Simulation summary

When Ni3Sn (P63/mmc) is measured, the Sommerfeld coefficient is 9 mJ/(mol K²) (from the heat capacity, on a polycrystal). According to r2SCAN meta-GGA, L12 Ni₃Sn has a λ of 0.11, a percentage of the electron-phonon coupling constant λ from the three lowest branches of 52 %, a superconducting transition temperature of 0.00 K, an anisotropic Tc of 0.00 K, a γ (with electron-phonon mass enhancement) of 7.3 mJ/(K² mol of formula units) and a spin-summed density of states at the Fermi energy of 0.70 per eV per atom.